Simulation summary

a learned potential, harmonic, on a structure that the potential relaxed and DFT didn't run on SrCaHg₂O₄ (R-3m, no. 166) finished: MLIP ratio of the top to the bottom of the first phonon gap (1 if gapless) = 1.58, MLIP zero-point energy E_ZPE = 50.0 meV per atom, vibrational entropy at 298 K from a machine-learning potential = 229.6 J/(mol K)
PBEsol run on In₂GaN₃ (I-4m2, no. 119) finished: min. optical phonon freq. at Γ (imag. as negative) = 101.6 1/cm, linear CTE α_avg (300 K) = 4.098 ppm/K, overall Grueneisen parameter (T = 300 K) = 0.809, isobaric heat capacity at 300 K = 115.02 J/(mol K), S(298.15 K) = 125.34 J/(mol K)
PBEsol run on GaAlPSb (P3m1) finished: S(298.15 K) = 121.36 J/(mol K)
a learned potential, harmonic, at constant volume, on a structure that the potential relaxed and DFT didn't run on TaPdAu2 (Pmmn), element: Au finished: constant-volume heat capacity C_V at 298 K (MLIP, harmonic approximation) = 96.8 J/(mol K)
PET-OMAD-S (machine-learned potential) run on YScInN₃ (P3m1, no. 156) finished: S(298.15 K) = 125.10 J/(mol K)
PET-OMAD, quasi-harmonic to first order, at constant pressure, on a structure that the potential relaxed and DFT didn't run on CaHgCd (P-62m, no. 189) finished: molar heat capacity C_p at 300 K using a machine-learning force field = 77.1 J/(mol K)
PBEsol run on Ti₂RuCu (P4/mmm, no. 123) finished: min. optical phonon freq. at Γ (imag. as negative) = 146.9 1/cm, linear CTE α_avg (300 K) = 9.751 ppm/K, overall Grueneisen parameter (T = 300 K) = 1.867, isobaric heat capacity at 300 K = 96.84 J/(mol K), S(298.15 K) = 126.76 J/(mol K)
a learned potential, harmonic, at constant volume, on a structure that the potential relaxed and DFT didn't run on KAuBr₄ (P2₁/c, no. 14) finished: constant-volume heat capacity C_V at 298 K (MLIP, harmonic approximation) = 144.6 J/(mol K)
harmonic phonons (r2SCAN+U, with PBE+U's Born charges) run on nickel oxide (NiO) (Fm-3m, no. 225) finished: ratio of upper to lower edge of the lowest phonon band gap (r2SCAN+U, 1 if no gap) = 1.03, zero-point energy (r2SCAN+U) = 60.5 meV per atom, S_vib (298 K, r2SCAN+U) = 37.0 J/(mol K), vibrational heat capacity C_v at 298 K from r2SCAN+U harmonic phonons = 40.2 J/(mol K) [measured: standard entropy = 9.08 cal/(mol K) (298.15 K, low-temperature calorimetry), heat capacity = 44.28 J/(mol K) (298 K)]
PBEsol, harmonic, at constant volume run on BaHgO2 (P63/mmc) finished: constant-volume heat capacity at 298 K (PBEsol, harmonic approximation) = 86.8 J/(mol K)
PET-OMAD-S (machine-learned potential) run on CaPb₃ (Pm-3m, no. 221) finished: linear CTE α_avg (300 K) = 23.86 ppm/K, overall Grueneisen parameter (T = 300 K) = 2.045, isobaric heat capacity at 300 K = 102.76 J/(mol K), S(298.15 K) = 211.96 J/(mol K)
PET-OMAD-S (machine-learned potential) run on NaCl-type sodium bromide (NaBr) finished: linear CTE α_avg (300 K) = 40.77 ppm/K, overall Grueneisen parameter (T = 300 K) = 1.661, isobaric heat capacity at 300 K = 51.56 J/(mol K), S(298.15 K) = 86.70 J/(mol K) [measured: linear thermal expansion coefficient = 43 10⁻⁶/K (NaCl type), Grüneisen parameter = 1.57 (298 K), heat capacity = 51.38 J/(mol K) (298 K), standard entropy = 86.82 J/(mol K) (single crystal, 298.15 K, low-temperature calorimetry)]
PBEsol, quasi-harmonic to first order, at constant pressure, with the electrons' part, if any run on TaZn₂ (Fd-3m, no. 227) finished: PBEsol specific heat at constant pressure at 300 K = 72.9 J/(mol K)
r2SCAN+D4, harmonic run on 1T-titanium ditelluride (TiTe2) (P-3m1, no. 164) finished: r2SCAN first phonon gap ω_top/ω_bottom (no gap = 1) = 1, r2SCAN-calculated energy of zero-point motion = 24.4 meV per atom, r2SCAN vibrational entropy at 298 K = 117.6 J/(mol K), C_v (r2SCAN, harmonic, T = 298 K) = 72.0 J/(mol K)
PBEsol, harmonic run on Ti₄CO₂N (R-3m, no. 166) finished: ratio of upper to lower edge frequency of the lowest phonon band gap (PBEsol, 1 if no gap) = 1.05, ZPE (PBEsol) = 71.1 meV per atom, PBEsol vibrational entropy S_vib at 298 K = 128.0 J/(mol K), constant-volume heat capacity at 298 K (PBEsol, harmonic approximation) = 149.6 J/(mol K)
PBEsol run on arsenopyrite-type RuAsS finished: min. optical phonon freq. at Γ (imag. as negative) = 138.3 1/cm, linear CTE α_avg (300 K) = 5.935 ppm/K, overall Grueneisen parameter (T = 300 K) = 1.366, isobaric heat capacity at 300 K = 65.40 J/(mol K), S(298.15 K) = 67.38 J/(mol K)
PET-OMAD-S (machine-learned potential) run on Al₄As₃Sb (P3m1, no. 156) finished: S(298.15 K) = 239.84 J/(mol K)
PBEsol, quasi-harmonic to first order, at constant pressure, with the electrons' part, if any run on NbP₄ (C2/c, no. 15) finished: PBEsol specific heat at constant pressure at 300 K = 107.0 J/(mol K)
PBEsol run on Cd2TeSe (Cm) finished: overall Grueneisen parameter (T = 300 K) = 0.363, isobaric heat capacity at 300 K = 97.00 J/(mol K), S(298.15 K) = 183.32 J/(mol K)
PET-OMAD-S (machine-learned potential) run on rock salt tantalum carbide (TaC) (Fm-3m, no. 225) finished: linear CTE α_avg (300 K) = 6.095 ppm/K, overall Grueneisen parameter (T = 300 K) = 2.019, isobaric heat capacity at 300 K = 37.08 J/(mol K), S(298.15 K) = 46.72 J/(mol K) [measured: linear thermal expansion coefficient = 6.7 10⁻⁶/K (polycrystal, 298 to 1273 K), heat capacity = 8.76 cal/(mol K) (298.15 K, low-temperature calorimetry), standard entropy = 10.1 cal/(mol K) (S(298.15 K) - S(0 K))]
PBEsol, harmonic run on Sc₂PbTe (P-6m2, no. 187) finished: ratio of upper to lower edge frequency of the lowest phonon band gap (PBEsol, 1 if no gap) = 1.3, ZPE (PBEsol) = 25.2 meV per atom, PBEsol vibrational entropy S_vib at 298 K = 156.8 J/(mol K)
PET-OMAD, quasi-harmonic to first order, at constant pressure (on a structure that the potential relaxed and DFT didn't) run on Ni₃InN (Pm-3m, no. 221) finished: molar heat capacity C_p at 300 K using a machine-learning force field = 111.5 J/(mol K)
PBEsol run on L10 PtZn (P4/mmm, no. 123), at 5 GPa finished: min. optical phonon freq. at Γ (imag. as negative) = 171.2 1/cm, linear CTE α_avg (300 K) = 9.456 ppm/K, overall Grueneisen parameter (T = 300 K) = 2.235, isobaric heat capacity at 300 K = 48.80 J/(mol K), S(298.15 K) = 72.26 J/(mol K)
PET-OMAD-S (machine-learned potential) run on SrBi₃ (Pm-3m, no. 221) finished: min. optical phonon freq. at Γ (imag. as negative) = 62.17 1/cm, linear CTE α_avg (300 K) = 23.19 ppm/K, overall Grueneisen parameter (T = 300 K) = 2.469, isobaric heat capacity at 300 K = 103.92 J/(mol K), S(298.15 K) = 222.08 J/(mol K)
PET-OMAD-S (machine-learned potential) run on galena (lead sulfide) (PbS), at 3 GPa finished: linear CTE α_avg (300 K) = 16.62 ppm/K, overall Grueneisen parameter (T = 300 K) = 2.008, isobaric heat capacity at 300 K = 49.58 J/(mol K), S(298.15 K) = 86.78 J/(mol K) [measured: PbS (Fm-3m) at ambient pressure: linear thermal expansion coefficient = 20.3 10⁻⁶/K (300 K); PbS (NaCl type, Fm-3m) at ambient pressure: Grüneisen parameter = 2; PbS (cubic, Fm-3m) at ambient pressure: standard entropy = 91.3 J/(mol K) (298 K); PbS (galena, Fm-3m) at ambient pressure: heat capacity = 49.6 J/(mol K) (273 K)]
a learned potential, harmonic, on a structure that the potential relaxed and DFT didn't run on WGeSi (P4/nmm, no. 129), element: Ge finished: MLIP ratio of the top to the bottom of the first phonon gap (1 if gapless) = 1, MLIP zero-point energy E_ZPE = 41.6 meV per atom, vibrational entropy at 298 K from a machine-learning potential = 79.2 J/(mol K), Ge-projected average phonon frequency ⟨ω⟩ (ML potential) = 200 1/cm, rms displacement of Ge along one axis at 298 K from a machine-learned potential = 0.058 angstrom
PBEsol, harmonic run on BaRh₃AlP₂ (P4/nmm, no. 129) finished: ratio of upper to lower edge frequency of the lowest phonon band gap (PBEsol, 1 if no gap) = 1.18, ZPE (PBEsol) = 38.7 meV per atom, PBEsol vibrational entropy S_vib at 298 K = 209.3 J/(mol K), constant-volume heat capacity at 298 K (PBEsol, harmonic approximation) = 158.2 J/(mol K)
a learned potential, harmonic, on a structure that the potential relaxed and DFT didn't run on Cs₂NaSbS₄ (I-42m, no. 121) finished: MLIP ratio of the top to the bottom of the first phonon gap (1 if gapless) = 1.21, MLIP zero-point energy E_ZPE = 29.6 meV per atom, vibrational entropy at 298 K from a machine-learning potential = 314.4 J/(mol K)
PBEsol run on rock salt calcium sulfide (CaS) finished: linear CTE α_avg (300 K) = 13.43 ppm/K, overall Grueneisen parameter (T = 300 K) = 1.459, isobaric heat capacity at 300 K = 46.78 J/(mol K), S(298.15 K) = 55.70 J/(mol K) [measured: linear thermal expansion coefficient = 17 10⁻⁶/K (rock salt, 298 K), heat capacity = 47.4 J/(mol K) (300 K), standard entropy = 13.5 cal/(mol K) (crystalline solid, 298.15 K, low-temperature calorimetry)]
PBEsol run on rock salt scandium antimonide (ScSb) finished: linear CTE α_avg (300 K) = 11.02 ppm/K, overall Grueneisen parameter (T = 300 K) = 1.474, isobaric heat capacity at 300 K = 48.38 J/(mol K), S(298.15 K) = 71.24 J/(mol K)
PET-OMAD-S (machine-learned potential) run on AlB2-type niobium diboride (NbB2), at 6 GPa finished: min. optical phonon freq. at Γ (imag. as negative) = 417.8 1/cm, linear CTE α_avg (300 K) = 7.221 ppm/K, in-plane (⊥ c) coefficient of linear thermal expansion at 300 K = 1.760 ppm/K, linear expansion coefficient α_∥c at 300 K = 18.14 ppm/K, overall Grueneisen parameter (T = 300 K) = 1.830, isobaric heat capacity at 300 K = 49.50 J/(mol K) [measured: NbB2 (P6/mmm) at ambient pressure: linear thermal expansion coefficient = 8 10⁻⁶/K, linear thermal expansion coefficient = 5.51 10⁻⁶/K (polycrystal, in the basal plane, 298 to 1023 K, high-temperature X-ray diffraction), linear thermal expansion coefficient = 8.5 10⁻⁶/K (powder, along c, 300 K, high-temperature X-ray diffraction); NbB2 (hexagonal, P6/mmm) at ambient pressure: heat capacity = 48 J/(mol K)]
r2SCAN+rVV10, harmonic run on K₂AgBi (Cmcm, no. 63), element: Ag finished: r2SCAN first phonon gap ω_top/ω_bottom (no gap = 1) = 1, r2SCAN-calculated energy of zero-point motion = 15.9 meV per atom, r2SCAN vibrational entropy at 298 K = 201.2 J/(mol K), average vibrational frequency of Ag (r2SCAN) = 77 1/cm, mean force constant of Ag (r2SCAN) = 53 N/m, r2SCAN rms vibrational amplitude of Ag per Cartesian direction at 0 K = 0.0534 angstrom